We ran phonons at Γ and the response to a field (r²SCAN+D4) on Bi2S3 (R-3m) (temperature: 300, bands: hse06, carriers: electrons, doping: 19) and found that its low-frequency dielectric constant used as input to AMSET is 56.0 and its effective polar-mode energy Epo is 32 meV.
When a sheet of YTe3 (yttrium tritelluride) (Cmcm, No. 63) (1 layer) is calculated with vdW-DF-cx, the vacuum work function is 5.0 eV.
We ran DFT-LDA on LaSr3 (Pm-3m, No. 221) and found that its heat of formation is 0.2 eV per atom.
We ran r²SCAN on CuAlO2, doped with 10^19.3 cm⁻³ Mg, grown at 410 °C with anion share 0.62 and copper share 1 and 10^−1 bar of hydrogen, annealed at 410 °C (remark: hydrogen from H2 or its compound with the anion, whichever gives it the lower chemical potential) and found that its dopant supersaturation is -0.669 eV.
We ran DFT (PBEsol) on Li3AlF6 (lithium hexafluoroaluminate) (R-3, No. 148) and found that its average volume per atom is 9 Å³ per atom.
We ran r²SCAN+U on FeS2O6F2 (C2, No. 5) and found that its computed smallest valence-to-conduction band separation at the same k-point is 3.40 eV.
We ran DFT (PBEsol) on Mg3CaB4 (P-6m2, No. 187) and found that its heat of formation is -0.1 eV per atom.
When CdNaKO2 (C2/c, No. 15) is calculated with DD-r²SCANH with spin-orbit coupling, the excess of the smallest direct bandgap over the fundamental bandgap at the DD-r2SCANH level is 0.00 eV.
In the lab, Rb2SnCl6 (Fm-3m) shows an optical gap of 4.42 eV (powder, diffuse reflectance). We ran DFT (PBE) on vacancy-ordered double perovskite rubidium hexachlorostannate (Fm-3m, No. 225) and found that its computed minimum vertical band gap is 2.562 eV.
We ran r2SCAN meta-GGA on BiPrO3 (Pnma, No. 62) (remark: without LO-TO splitting) and found that its highest optical phonon frequency at Γ is 541 cm-1.
We ran r²SCAN+rVV10 on NbInHg2F6 (P3, No. 143) and found that its theoretical density is 6.69 g/cm³, its decomposition energy ΔEd (compound minus competing phases) is 45 meV per atom, its crystal binding energy relative to isolated atoms is 4.00 eV per atom and its electronic density of states at the Fermi level N(EF) is 0.07 per eV per atom.
We ran r²SCAN+rVV10 on ZrICl2 (Pmmn, No. 59) and found that its average volume per atom is 32 Å³ per atom.
When Ni2TiTcO6 (R-3) is calculated with r²SCAN+rVV10, the magnetic moment is 0.0 μB per atom.
We ran GFN1-xTB (tight binding) on BeTe (F-43m) (-1% uniaxial strain along [111]) and found that its average volume per atom is 21 Å³ per atom.
We ran PBEsol+D3 on the AlGaP2 (100) surface (P-4m2, No. 115) (9.7 Å film) and found that its surface ionization energy is 5.5 eV.
We ran DFT (PBEsol) on zinc-blende beryllium sulfide (+2.4% uniaxial strain along [111]) and found that its me* is 0.36 m_e.
We ran r²SCAN+rVV10 on alpha-lead tin fluoride and found that its magnetic moment is 0.0 μB per atom.
We ran PBE0 on WSnS4 (P-6m2, No. 187) (remark: doubtful: the step to a band edge, which was taken from another method's bands, may not hold here) and found that its computed minimum vertical band gap is 2.254 eV.
We ran PBE+D3(BJ) on a sheet of Bi3SbTe6 (Pm) (2 layers) (remark: doubtful) and found that its energy of cleavage is 0.4 J/m2.
We ran r2SCAN meta-GGA on V3HfN4 (P4/mmm, No. 123) and found that its wavenumber of the lowest-lying optical phonon at the Brillouin zone centre (negative if imaginary) is -139.9 cm-1.
We ran HSE06@PBE on SnSi4Ge5 (I-4, No. 82) (+1% uniaxial strain along [001]) and found that its computed minimum vertical band gap is 1.674 eV.
When SnZnNa2S4 (I-4, No. 82) is calculated with r2SCAN meta-GGA, the magnetic moment is 0.0 μB per atom.
We ran optB88-vdW on Al3Ru4Si (Im-3m, No. 229) and found that its computed band gap is 0.0 eV.
We ran DFT (PBEsol) on TlPd (P6/mmm, No. 191) and found that its average volume per atom is 21 Å³ per atom.
When La2O2Te (I4/mmm) (+4.5% biaxial strain in the (001) plane, other dimensions held) is calculated with DFT (PBEsol) (remark: doubtful), the me* is 1.77 m_e.
When LiBH4 (lithium borohydride) (P42/nmc, No. 137) is calculated with HSE06 hybrid DFT, the computed smallest valence-to-conduction band separation at the same k-point is 7.09 eV.
We ran PBE+D3(BJ) on a sheet of MoSeTe (P63mc, No. 186) (2 layers) and found that its energy of cleavage is 0.7 J/m2.
We ran r²SCAN+rVV10 on Au2PS2 (C2/m, No. 12) and found that its theoretical density is 7.41 g/cm³ and its crystal binding energy relative to isolated atoms is 3.57 eV per atom.
When MnLaGe3 (I4mm, No. 107) is calculated with r2SCAN meta-GGA (remark: the magnetic order is undecided), the largest local moment is 2.97 μ_B, the saturation magnetisation μ_0M_s is 0.00 T, the abs((N_↑ − N_↓)/(N_↑ + N_↓)) at EF is 0.0 % and the E(lowest non-FM order) − E(FM) is -1.9 meV per magnetic atom.
As measured, Ba2YNbO6 (Fm-3m) has a volume of 14.99 Å³/atom (diffraction). We ran DFT (PBE) on Ba2YNbO6 (Fm-3m) and found that its average volume per atom is 15 Å³ per atom.
We ran r2SCAN meta-GGA on TlK2SbI6 (R3, No. 146) and found that its average volume per atom is 47 Å³ per atom.
When VAlNaO4 (Cmc21, No. 36) is calculated with the learned potential PET-OMATPES, at its own relaxed structure and not DFT's, the MLIP-relaxed volume is 9.46 Å³ per atom, the ML-potential formation energy at its own relaxed geometry is -2.687 eV per atom and the energy above the convex hull after relaxation with a machine-learned potential alone is 78 meV per atom.